Task: estimate the r²SCAN+rVV10 result for C32H32N2O2 (space group P-1).
Answer: mean atomic volume 9.0 Å^3/atom

Task: estimate the DFT (r2SCAN) result for Au1 Cs1 I4 O12 (space group C2).
Answer: mean atomic volume 17.6 Å^3/atom
Experimentally, it has a volume of 17.16 Å³/atom (293 K, diffraction).

Q: What does DFT (r2SCAN) give for Na2Cu2MgZnTe4 (space group Pm)?
A: The mean atomic volume is 25.5 Å^3/atom.

Task: estimate the DFT (r2SCAN) result for Sc2Ni3B6 (space group Cmmm).
Answer: mean atomic volume 9.6 Å^3/atom

Task: estimate the r²SCAN+rVV10 result for S4 Te3 Y4 (space group C2/m).
Answer: mean atomic volume 27.5 Å^3/atom

Q: What does DFT (r2SCAN) give for Cr3 Ge1 Sb1 Si1 Ti3 (space group P-6)?
A: The mean atomic volume is 15.7 Å^3/atom.

Q: What does r²SCAN+rVV10 give for RbSrErBr6 (space group P-31c)?
A: The mean atomic volume is 38.4 Å^3/atom.

Task: estimate the DFT (PBEsol) result for Zr2TaMn3 (space group P4/mmm) (-0.8% uniaxial strain along [001]).
Answer: mean atomic volume 14.9 Å^3/atom

Task: estimate the r²SCAN+rVV10 result for Bi1 Ga1 I6 K2 (space group R3).
Answer: mean atomic volume 43.3 Å^3/atom

Q: What does DFT (r2SCAN) give for InGa2AlP4 (space group R3m)?
A: The mean atomic volume is 21.6 Å^3/atom.

Q: What does r²SCAN+rVV10 give for Cs2 Ge1 Hg1 Te4 (space group I-42m)?
A: The mean atomic volume is 37.8 Å^3/atom.

Task: estimate the DFT (PBEsol) result for Ga1 N1 Zr3 (space group Cmcm).
Answer: mean atomic volume 16.7 Å^3/atom

Task: estimate the DFT-LDA result for Cd3 Se1 Te3 Zn1 (space group R3m).
Answer: mean atomic volume 30.1 Å^3/atom

Q: What does DFT (r2SCAN) give for As1 Mn1 (space group P63/mmc)?
A: The mean atomic volume is 21.4 Å^3/atom.
Measurements on As1 Mn1 (Pnma) find a volume of 16.73 Å³/atom (diffraction).

Q: What does r²SCAN+D3(BJ) give for TiPdIn (space group P63/mmc)?
A: The mean atomic volume is 16.9 Å^3/atom.

Task: estimate the hybrid DFT (HSE06) result for Ge1 N2 Sr1 (space group P21/c).
Answer: mean atomic volume 15.2 Å^3/atom

Q: What does DFT (r2SCAN) give for Hf3Zr3FeBi2 (space group P-62m)?
A: The mean atomic volume is 21.7 Å^3/atom.

Q: What does hybrid DFT (HSE06) give for F2 La2 S1 Se1 (space group P21/m) (2 + 2 superlattice)?
A: The mean atomic volume is 19.7 Å^3/atom.

Task: estimate the r²SCAN+rVV10 result for Sr4Bi11 (space group P-1).
Answer: mean atomic volume 33.5 Å^3/atom

Q: What does r²SCAN+rVV10 give for S1 Te1 Y2 (space group R3m)?
A: The mean atomic volume is 24.7 Å^3/atom.

Task: estimate the SG4 result for Ga1 Hf1 Zn1 (space group Imma).
Answer: mean atomic volume 16.0 Å^3/atom

Task: estimate the DFT (PBEsol) result for In2Si2S3O3 (space group P1) (+1% uniaxial strain along [001]).
Answer: mean atomic volume 17.2 Å^3/atom

Q: What does rVV10 give for Al3 Ga1 S2 Se2 (space group Pm)?
A: The mean atomic volume is 24.1 Å^3/atom.

Task: estimate the DFT (r2SCAN) result for Cs1 Ir8 Sb2 Ti2 (space group P4/mmm).
Answer: mean atomic volume 19.2 Å^3/atom